Simulation summary

With r²SCAN, we obtain for tetragonal Be$_3$Pd$_2$Rh (P4/mmm, no. 123) an energy above hull of 0.0 meV/atom, a cohesive energy of 4.83 eV/atom, a states at Fermi level of 0.13 per eV per atom, an unenhanced Sommerfeld coefficient of 1.86 mJ/(mol K²) and a density of 8.69 g/cm³.

Calculations on orthorhombic Al$_{10}$Fe$_2$Yb (Cmcm, no. 63) with r²SCAN yield an energy above hull of 0.0 meV/atom, a cohesive energy of 3.92 eV/atom, a states at Fermi level of 0.38 per eV per atom, an unenhanced Sommerfeld coefficient of 11.7 mJ/(mol K²), a density of 4.62 g/cm³ and a formation energy with spin-orbit coupling of -0.284 eV/atom. Measurements on it find a Sommerfeld coefficient of 35 mJ/(mol K²) (roughly, at a low temperature, from the heat capacity, on a single crystal).

With r²SCAN+rVV10, we obtain for monoclinic Pt$_2$CoTe$_6$ (C2/m, no. 12) an energy above hull of 44 meV/atom, a cohesive energy of 3.90 eV/atom, a states at Fermi level of 0.33 per eV per atom, an unenhanced Sommerfeld coefficient of 6.93 mJ/(mol K²), a density of 8.60 g/cm³ and a formation energy with spin-orbit coupling of -0.305 eV/atom.

With r²SCAN, we obtain for rhombohedral Ce$_2$CS (R$\bar{3}$m, no. 166) an energy above hull of 0.0 meV/atom, a cohesive energy of 5.98 eV/atom, a states at Fermi level of 1.09 per eV per atom, an unenhanced Sommerfeld coefficient of 10.32 mJ/(mol K²) and a density of 6.32 g/cm³.

Calculations on LaAu12Al6 (R-3m) with r²SCAN yield an energy above hull of 73 meV/atom, a cohesive energy of 3.90 eV/atom, a states at Fermi level of 0.24 per eV per atom, an unenhanced Sommerfeld coefficient of 10.6 mJ/(mol K²), a density of 12.49 g/cm³ and a formation energy with spin-orbit coupling of -0.408 eV/atom.

With r²SCAN, we obtain for tetragonal Ba$_8$Si (I4/mmm, no. 139) an energy above hull of 112 meV/atom, a cohesive energy of 2.37 eV/atom, a states at Fermi level of 1.00 per eV per atom, an unenhanced Sommerfeld coefficient of 21.33 mJ/(mol K²) and a density of 3.64 g/cm³.

With r²SCAN, we obtain for Ca2IrInC (P4/mmm) an energy above hull of 47 meV/atom, a cohesive energy of 4.69 eV/atom, a states at Fermi level of 0.24 per eV per atom, an unenhanced Sommerfeld coefficient of 2.80 mJ/(mol K²), a density of 6.49 g/cm³ and a formation energy with spin-orbit coupling of -0.427 eV/atom.

With r²SCAN, we obtain for orthorhombic Ga$_5$CoSc$_6$ (Cmmm, no. 65) an energy above hull of 19 meV/atom, a cohesive energy of 4.20 eV/atom, a states at Fermi level of 0.45 per eV per atom, an unenhanced Sommerfeld coefficient of 12.7 mJ/(mol K²) and a density of 5.14 g/cm³.

With r²SCAN, we obtain for tetragonal Mn$_3$AsN (I4/mcm, no. 140) an energy above hull of 29 meV/atom, a cohesive energy of 3.95 eV/atom, a states at Fermi level of 0.09 per eV per atom, an unenhanced Sommerfeld coefficient of 1.10 mJ/(mol K²) and a density of 6.15 g/cm³.

Calculations on hexagonal Zn$_3$Cu$_2$Y (P6/mmm, no. 191) with r²SCAN yield an energy above hull of 0.0 meV/atom, a cohesive energy of 3.06 eV/atom, a states at Fermi level of 0.44 per eV per atom, an unenhanced Sommerfeld coefficient of 6.30 mJ/(mol K²) and a density of 7.29 g/cm³.

Calculations on monoclinic NbSe$_3$ (P2$_1$/m, no. 11) with r²SCAN+rVV10 yield an energy above hull of 29 meV/atom, a cohesive energy of 4.49 eV/atom, a states at Fermi level of 0.29 per eV per atom, an unenhanced Sommerfeld coefficient of 2.76 mJ/(mol K²) and a density of 6.41 g/cm³. When NbSe3 (monoclinic, Pm) is measured, the density is 6.406 g/cm³.

With r²SCAN, we obtain for SrInN (P4/nmm) an energy above hull of 32 meV/atom, a cohesive energy of 3.60 eV/atom, a states at Fermi level of 0.16 per eV per atom, an unenhanced Sommerfeld coefficient of 1.11 mJ/(mol K²) and a density of 5.75 g/cm³.

With r²SCAN, we obtain for hexagonal Zr$_2$Sc$_6$Y (P$\bar{6}$m2, no. 187) an energy above hull of 67 meV/atom, a cohesive energy of 4.34 eV/atom, a states at Fermi level of 0.86 per eV per atom, an unenhanced Sommerfeld coefficient of 18.18 mJ/(mol K²) and a density of 3.90 g/cm³.

With r²SCAN, we obtain for tetragonal CuPd$_6$Mn$_2$ (P4$_2$/mnm, no. 136) an energy above hull of 3 meV/atom, a cohesive energy of 4.22 eV/atom, a states at Fermi level of 0.32 per eV per atom, an unenhanced Sommerfeld coefficient of 6.75 mJ/(mol K²) and a density of 10.33 g/cm³.

Calculations on orthorhombic CuBa$_2$S$_3$ (Immm, no. 71) with r²SCAN+rVV10 yield an energy above hull of 49 meV/atom, a cohesive energy of 4.66 eV/atom, a states at Fermi level of 0.11 per eV per atom, an unenhanced Sommerfeld coefficient of 1.56 mJ/(mol K²) and a density of 4.54 g/cm³.

With r²SCAN, we obtain for HfZr2Sn2 (P4/mbm) an energy above hull of 63 meV/atom, a cohesive energy of 5.37 eV/atom, a states at Fermi level of 0.70 per eV per atom, an unenhanced Sommerfeld coefficient of 8.25 mJ/(mol K²), a density of 8.81 g/cm³ and a formation energy with spin-orbit coupling of -0.521 eV/atom.

Calculations on monoclinic Ce$_2$Cs$_5$F$_{12}$ (C2/m, no. 12) with r²SCAN+U yield an energy above hull of 11 meV/atom, a states at Fermi level of 0.54 per eV per atom, an unenhanced Sommerfeld coefficient of 24.3 mJ/(mol K²) and a density of 4.66 g/cm³.

With r²SCAN, we obtain for tetragonal PbPd$_5$P (P4/mmm, no. 123) an energy above hull of 0.0 meV/atom, a cohesive energy of 4.26 eV/atom, a states at Fermi level of 0.37 per eV per atom, an unenhanced Sommerfeld coefficient of 6.09 mJ/(mol K²), a density of 11.34 g/cm³ and a formation energy with spin-orbit coupling of -0.428 eV/atom.

With r²SCAN+rVV10, we obtain for orthorhombic EuLiSb (Pnma, no. 62) an energy above hull of 0.0 meV/atom, a cohesive energy of 3.39 eV/atom, a states at Fermi level of 0.15 per eV per atom, an unenhanced Sommerfeld coefficient of 1.05 mJ/(mol K²), a density of 6.07 g/cm³ and a formation energy with spin-orbit coupling of -1.118 eV/atom.

With r²SCAN, we obtain for orthorhombic Ag$_2$Ru$_2$La$_7$ (Cmmm, no. 65) an energy above hull of 101 meV/atom, a cohesive energy of 4.36 eV/atom, a states at Fermi level of 0.97 per eV per atom, an unenhanced Sommerfeld coefficient of 25.1 mJ/(mol K²) and a density of 6.80 g/cm³.

Calculations on tetragonal intermetallic Nb6FePd (I4/mmm, #139) with r²SCAN yield an energy above hull of 102 meV/atom, a cohesive energy of 5.93 eV/atom, a states at Fermi level of 1.01 per eV per atom, an unenhanced Sommerfeld coefficient of 18.96 mJ/(mol K²) and a density of 8.81 g/cm³.

Calculations on orthorhombic La$_3$CSe$_2$ (Fddd, no. 70) with r²SCAN+rVV10 yield an energy above hull of 5 meV/atom, a cohesive energy of 5.92 eV/atom, a states at Fermi level of 0.32 per eV per atom, an unenhanced Sommerfeld coefficient of 4.50 mJ/(mol K²) and a density of 6.31 g/cm³.

With r²SCAN, we obtain for tetragonal GaRh$_5$Ti$_4$ (P4/mmm, no. 123) an energy above hull of 73 meV/atom, a cohesive energy of 5.67 eV/atom, a states at Fermi level of 0.98 per eV per atom, an unenhanced Sommerfeld coefficient of 23.1 mJ/(mol K²) and a density of 8.86 g/cm³.

Calculations on orthorhombic Cu$_5$Pd$_6$Ta (Cmmm, no. 65) with r²SCAN yield an energy above hull of 4 meV/atom, a cohesive energy of 4.58 eV/atom, a states at Fermi level of 0.29 per eV per atom, an unenhanced Sommerfeld coefficient of 8.2 mJ/(mol K²), a density of 11.47 g/cm³ and a formation energy with spin-orbit coupling of -0.240 eV/atom.

With r²SCAN, we obtain for Hf4ON (P21/c) an energy above hull of 41 meV/atom, a cohesive energy of 7.13 eV/atom, a states at Fermi level of 0.43 per eV per atom, an unenhanced Sommerfeld coefficient of 6.12 mJ/(mol K²), a density of 13.49 g/cm³ and a formation energy with spin-orbit coupling of -1.615 eV/atom.

Calculations on monoclinic Sr$_4$GeSb (C2/c, no. 15) with r²SCAN yield an energy above hull of 88 meV/atom, a cohesive energy of 3.05 eV/atom, a states at Fermi level of 0.24 per eV per atom, an unenhanced Sommerfeld coefficient of 3.42 mJ/(mol K²), a density of 3.95 g/cm³ and a formation energy with spin-orbit coupling of -0.780 eV/atom.

Calculations on orthorhombic SnPd$_2$Ca (Pmmn, no. 59) with r²SCAN yield an energy above hull of 21 meV/atom, a cohesive energy of 4.13 eV/atom, a states at Fermi level of 0.38 per eV per atom, an unenhanced Sommerfeld coefficient of 3.56 mJ/(mol K²), a density of 7.26 g/cm³ and a formation energy with spin-orbit coupling of -0.741 eV/atom.

Calculations on tetragonal TiScGe (P4/nmm, no. 129) with r²SCAN yield an energy above hull of 0.0 meV/atom, a cohesive energy of 5.00 eV/atom, a states at Fermi level of 0.63 per eV per atom, an unenhanced Sommerfeld coefficient of 4.44 mJ/(mol K²) and a density of 4.93 g/cm³.

Calculations on Y2Co5Ga4 (Fmmm) with r²SCAN yield an energy above hull of 145 meV/atom, a cohesive energy of 4.21 eV/atom, a states at Fermi level of 0.43 per eV per atom, an unenhanced Sommerfeld coefficient of 11.1 mJ/(mol K²) and a density of 7.12 g/cm³.

With r²SCAN, we obtain for tetragonal Au$_2$Pd$_6$Sc (P4$_2$/mnm, no. 136) an energy above hull of 0.0 meV/atom, a cohesive energy of 4.41 eV/atom, a states at Fermi level of 0.46 per eV per atom, an unenhanced Sommerfeld coefficient of 9.72 mJ/(mol K²), a density of 12.58 g/cm³ and a formation energy with spin-orbit coupling of -0.474 eV/atom.

With r²SCAN, we obtain for tetragonal Cu$_2$TlTe$_2$ (I4/mmm, no. 139) an energy above hull of 0.0 meV/atom, a cohesive energy of 3.08 eV/atom, a states at Fermi level of 0.33 per eV per atom, an unenhanced Sommerfeld coefficient of 3.90 mJ/(mol K²), a density of 7.79 g/cm³ and a formation energy with spin-orbit coupling of -0.170 eV/atom. Experimentally, it has a formation enthalpy of -92.1 kJ/mol (at 298 K, by electromotive force measurements).

With r²SCAN, we obtain for monoclinic Ti$_6$CN$_5$ (C2/m, no. 12) an energy above hull of 0.0 meV/atom, a cohesive energy of 6.78 eV/atom, a states at Fermi level of 0.34 per eV per atom, an unenhanced Sommerfeld coefficient of 9.7 mJ/(mol K²) and a density of 5.33 g/cm³.